Computed values

r²SCAN predicts that rhombohedral Y3O (No. 167) has an Y-4d N(EF) per eV per Y atom of 0.94 and an O-2p N(EF) per eV per O atom of 0.050. r²SCAN gives tetragonal La2PdPt3Zn4 (No. 115) an average net Bader charge per La atom of 1.68 e, an average net Bader charge per Pd atom of -0.55 e, an average net Bader charge per Pt atom of -1.29 e and an average net Bader charge per Zn atom of 0.27 e. r²SCAN+rVV10 gives triclinic C13H12Cl3N3Zn (No. 2) an electron band mass of 15.00 m₀. PET-OMAD-S (machine-learned potential) predicts that TiTaMoRh (F-43m) has a frequency of the lowest Γ-point optical mode (negative values denote imaginary frequencies) of 158.3 cm^-1. r²SCAN+U gives monoclinic HfV2O6 (No. 12) an antiferromagnetic ordering temperature of 16 K, a magnetic transition temperature from mean-field theory (MFT) of 64 K, a Curie-Weiss temperature θCW of 58 K, a magnon band width of 77 meV, a speed of the fastest magnons of 1.8 km s⁻¹ and a minimum magnon velocity v_min of 0.62 km s⁻¹. r²SCAN+rVV10 with HSE06 band edges predicts that substitutional Br on the Se site (Br_Se) in monoclinic barium hexaselenohypodiphosphate (No. 14) (on the 4e position, fractional coordinates 0.33, 0.52, 0.26) has a charge-state transition level (+1/0) referenced to the VBM of 1.41 eV, a charge-state transition level (+1/0) under the CBM of 1.72 eV, a charge-state transition level (0/-1) referenced to the VBM of 1.59 eV and a charge-state transition level (0/-1) under the CBM of 1.54 eV. LDA+U gives orthorhombic Sr3Fe2O5 (No. 71) a N(E) within ~0.2 eV of EF of 0.072 states/eV per atom, a near-EF spin polarization of 66.66 % and a largest atomic spin magnetic moment of 3.680 μ_B. When it is measured, the ordered moment is 2.76 μB (for Fe, at 1.4 K, by neutron diffraction, on a powder). HSE06+SOC gives the Cd0.5625Zn0.4375Se/Cd0.6875Mg0.3125S0.1875Se0.8125 heterojunction, (001) orientation, at the in-plane lattice constant of Zn0.625Cd0.375Se an electron barrier from Cd0.5625Zn0.4375Se into Cd0.6875Mg0.3125S0.1875Se0.8125 of 0.0808 eV, a hole barrier from Cd0.5625Zn0.4375Se into Cd0.6875Mg0.3125S0.1875Se0.8125 of 0.247 eV, a calculated Eg(Zn0.4375Cd0.5625Se) of 1.67 eV and a calculated Eg(Cd0.6875Mg0.3125S0.1875Se0.8125) of 2.00 eV. RS-DDH predicts that Rb2K2ZnP2 (R-3m) has a calculated minimum direct band gap of 2.080 eV. r²SCAN gives rhombohedral CsMgH3 (No. 166) (at T = 300 K) a frequency ω at which the normalized cumulative κL of 100 nm grains reaches 50% of 45 cm^-1 and a frequency ω at which the normalized cumulative κL of 100 nm grains reaches 90% of 161 cm^-1. r²SCAN predicts that monoclinic Sr3In4Sn2 (No. 12) has a Fermi-level DOS including spin-orbit effects of 0.21 per eV per atom. LDA predicts that monoclinic MoV3O8 (No. 10) has a calculated bandgap of 0.0 eV. r²SCAN+rVV10 gives monoclinic K6Au2ICl3 (No. 12) a number of electrons in occupied 3p states per K atom of 6.0, a normalized first moment of the occupied K 3p projected density of states about the VBM of -12.68 eV, a number of electrons in occupied 5d states per Au atom of 9.9, a normalized first moment of the occupied Au 5d projected density of states about the VBM of -1.20 eV, a number of electrons in occupied 5p states per I atom of 5.7 and a normalized first moment of the occupied I 5p projected density of states about the VBM of -1.21 eV. r²SCAN gives MgGaSi (Pnma) a spectral extent of optical hyperbolicity of 0.00 eV and a mean imaginary part of the interband dielectric function from 800 to 2500 nm of 47. r²SCAN+U gives perovskite potassium vanadium trifluoride (No. 221) a first-order pressure coefficient of the electronic gap of 9.5 meV/GPa, a calculated derivative of the band gap with respect to ln V of -0.71 eV, a calculated aV (lowest direct gap) of -1.30 eV, a d(log moment)/d(log volume) of 0.09 and a bulk modulus under hydrostatic loading of 75.3 GPa. r²SCAN gives triclinic MnAl2Se3S (No. 1) (at T = 600 K) a phonon thermal conductivity (κph) of 3.5 W/(m K), an isotopically pure lattice thermal conductivity of 3.5 W/(m K), a lattice thermal conductivity κL for 100 nm grains of 2.2 W/(m K), a phonon thermal diffusivity Dph of 2.1 mm²/s, a heat capacity at constant volume (Cv) of 1.66 MJ/(m³ K) and a heat-capacity-weighted anharmonic linewidth-to-frequency ratio in percent of 2.4. r²SCAN gives tetragonal PdCuAl2 (No. 123) an intraband plasma frequency of 6.79 eV, a vF,rms of 11.0 ×10⁵ m/s, a ρλ of 11.9 ×10⁻¹⁶ Ω m², a minimum plasma frequency of 6.14 eV, a plasma frequency along the direction where it is highest of 7.10 eV and a resistivity–mean free path product along the best axis of 11.1 ×10⁻¹⁶ Ω m². GGA-PBEsol gives tetragonal BaMgAg2Al (No. 119) a N(E) within ~0.2 eV of EF of 0.566 states/eV per atom, a Hill shear modulus of 14.62 GPa, an E_VRH of 39.90 GPa, an elastic stiffness constant C11 of 63.22 GPa, an elastic stiffness constant C12 of 41.86 GPa and an elastic stiffness constant C13 of 42.67 GPa. r²SCAN+rVV10 predicts that orthorhombic CsP7 (No. 57) has a vib. free energy (50 K) of 46 meV per atom, a vib. free energy (100 K) of 42 meV per atom, a vib. free energy (200 K) of 25 meV per atom, a vib. free energy (298 K) of -1 meV per atom, a vib. free energy (600 K) of -121 meV per atom and a vib. free energy (1000 K) of -337 meV per atom. r²SCAN gives orthorhombic Mg5InGa2 (No. 44) a number of electrons in occupied 4p states per Ga atom of 3.0 and a centre of gravity of the occupied Ga 4p states with respect to the Fermi energy of -2.79 eV. HSE06 gives Pb4SnSSe4 (R3m) a calculated minimum direct band gap of 0.541 eV. r²SCAN+rVV10 gives monoclinic C10H16N6O6 (No. 14) an effective hole mass mh parallel to [101] of 43 m₀. LDA gives InGaSb2 (R-3m) a calculated bandgap of 0.0 eV. In the lab, Ga0.5In0.5Sb (alloy, F-43m) shows a band gap of 0.43 eV. r²SCAN predicts that tetragonal Rh2MnSb has an elastic stiffness C11 of 254 GPa, an elastic stiffness C12 of 130 GPa, an elastic stiffness C13 of 155 GPa, an elastic stiffness C33 of 262 GPa, an elastic stiffness C44 of 85.4 GPa and an elastic stiffness C66 of 109 GPa.